DFT results

We ran v2-sregTM on Ca2PbO3 (P-3m1, trigonal) and found that its calculated band gap is 2.1 eV.

When C8H6N2 (P2_12_12_1, orthorhombic) is calculated with r²SCAN+rVV10, the electron mass (along b) is 5.4 m_e, the electron mass (along a) is 31 m_e and the electron mass (along c) is 44 m_e.

We ran LDA on KRbTe (F-43m, cubic) and found that its volume is 44 Å³ per atom.

We ran r2SCAN on Mg3GaAl (Immm, orthorhombic) and found that its unscreened plasma energy of free electrons is 5.30 eV, its least unscreened plasma energy over polarisations is 4.31 eV, its lowest plasmon is 12.83 eV, its plasmonic quality −ε1/ε2 at 633 nm is 0.74, its sunlight absorbed by an opaque piece is 23 % and its daylight through a 10 nm film is 12 %.

We ran r2SCAN on Sc10Sn3Sb3 (P-62m, hexagonal) and found that its nearest neighbours (Sc–Sb) is 2.88 Å, its nearest neighbours (Sc–Sn) is 2.88 Å and its nearest neighbours (Sc–Sc) is 3.00 Å.

We ran r²SCAN+rVV10 on NaAgPuCl6 (P-31c, trigonal) and found that its effective density of valence states at 300 K is 3.1e+20 per cm³, its distance to the next valence band of its spin is 0.00 eV and its distance to the valence top of the other spin is 0.09 eV.

We ran r2SCAN on CrNbN (P4/nmm) and found that its elastic constant (C11) is 462 GPa, its elastic constant (C12) is 169 GPa, its elastic constant (C13) is 81.7 GPa, its elastic constant (C33) is 458 GPa, its elastic constant (C44) is 126 GPa and its elastic constant (C66) is 246 GPa.

When ScGa4AlP6 (P3m1, trigonal) is calculated with PET-OMat-S (machine-learned potential) (remark: doubtful: the cell is unstable against strain in DFT), the elastic constant C11 is 125.4 GPa, the elastic constant C12 is 46.86 GPa, the elastic constant C13 is 39.04 GPa, the elastic constant C33 is 151.2 GPa and the elastic constant C44 is -6.40 GPa.

When Rb3LaPu2S6 (C2/m, monoclinic) is calculated with r²SCAN+rVV10, the electron density of states mass is 7.4 m_e, the effective density of conduction states at 300 K is 5e+20 per cm³, the distance to the next conduction band of its spin is 0.02 eV, the distance to the conduction bottom of the other spin is 0.77 eV, the hole mass is 11 m_e and the hole density of states mass is 4.7 m_e.

We ran r²SCAN+rVV10 on RbKZn2P2 (P-3m1, trigonal) and found that its formation energy is -0.6 eV per atom.

When AlSiS (R-3m, rhombohedral) is calculated with r²SCAN+rVV10, the net magnetic moment is 0.0 μB per atom.

When BaTa(BF4)F6 (P2/c) is calculated with r2SCAN, the field gradient Vzz (Ba) is -5.52 ×10²¹ V/m², the field gradient's asymmetry (Ba) is 0.47, the quadrupole coupling size (Ba) is 31.5 MHz, the highest NQR line (Ba) is 16.3 MHz, the field gradient Vzz (Ta) is -8.29 ×10²¹ V/m² and the field gradient's asymmetry (Ta) is 0.14.

When SnS2O8 (C2/m) (at 3 GPa) is calculated with HSE06, the calculated smallest direct gap is 4.820 eV and the hole mass (harmonic mean over directions) is 3.739 m_e.

We ran r²SCAN with spin–orbit coupling on conduction electrons in Sr2GaGeP (P2_1/m, monoclinic) (remark: The undoped crystal's own electrons and holes change the coefficient by 10 μV/K or more up to 10¹⁹ per cm³ at 300 K, up to 10²⁰ at 600 K and up to 10²⁰ at 900 K, and the second set's often at heavier doping and lower temperature too. Those values, of which some even have their sign reversed, hang on the gap, and on giving electrons and holes the same relaxation time. r2SCAN usually makes a gap too narrow. HSE06 gives these bands a gap of 0.39 eV) and found that its highest power factor over relaxation time (300 K) is 16 ×10¹⁰ W/(m K² s), its highest power factor over relaxation time (600 K) is 32 ×10¹⁰ W/(m K² s) and its highest power factor over relaxation time (900 K) is 41 ×10¹⁰ W/(m K² s).

When Pd5BiSe2 (I4/mmm) is calculated with r²SCAN+rVV10, the states at Fermi level with spin-orbit coupling is 0.49 per eV per atom.

We ran HSE06 on Zn2NCl (Pna2_1, orthorhombic) and found that its calculated band gap is 3.6 eV. Experiment gives Zn2NCl (Pna21) a band gap of 3.21 eV.

When Ag2CdZn3Ga2S8 (P1, triclinic) (at 2 GPa) is calculated with LDA, the hole mass (harmonic mean over directions) is 0.450 m_e.

We ran r²SCAN+U on BaLa5Cr5TiO18 (P3, trigonal) and found that its electrons per atom (filled shells, Ba 5p) is 5.8, its band centre from the valence band top (filled shells, Ba 5p) is -10.89 eV, its electrons per atom (filled shells, La 5d) is 1.1, its band centre from the valence band top (filled shells, La 5d) is -3.56 eV, its electrons per atom (filled shells, La 4f) is 0.2 and its band centre from the valence band top (filled shells, La 4f) is -2.63 eV.

When the Si0.34375Ge0.65625–Si0.75Ge0.25 heterointerface, pseudomorphic on Si0.53125Ge0.46875(110) is calculated with HSE06 with spin–orbit coupling, the electron barrier from the first layer into the second is -0.202 eV, the hole barrier from the first layer into the second is 0.340 eV, the calculated first layer's gap is 0.862 eV and the calculated second layer's gap is 1.000 eV.

We ran r2SCAN on BaZnGe (P6_3/mmc, hexagonal) and found that its formation energy is -0.6 eV per atom.

When ordered Cs0.8K0.2At (I4/mmm, tetragonal) is calculated with r²SCAN+rVV10, the nearest neighbours (K–At) is 3.65 Å and the nearest neighbours (Cs–At) is 3.81 Å.

We ran r²SCAN+rVV10 on Pm-3m FeCo(110) on I4/mmm HfH2(101) and found that its work of separation is 3.36 J/m², its shortest distance across is 1.83 Å and its contact potential is 1.26 eV.

When Y3IrPtAl2Sn2 (Amm2, orthorhombic) is calculated with r2SCAN, the nearest neighbours (Ir–Al) is 2.59 Å, the nearest neighbours (Y–Ir) is 2.68 Å, the nearest neighbours (Pt–Al) is 2.74 Å and the nearest neighbours (Pt–Sn) is 2.80 Å.

We ran HSE06 on KCoRhF6 (P312, trigonal) and found that its calculated band gap is 4.2 eV.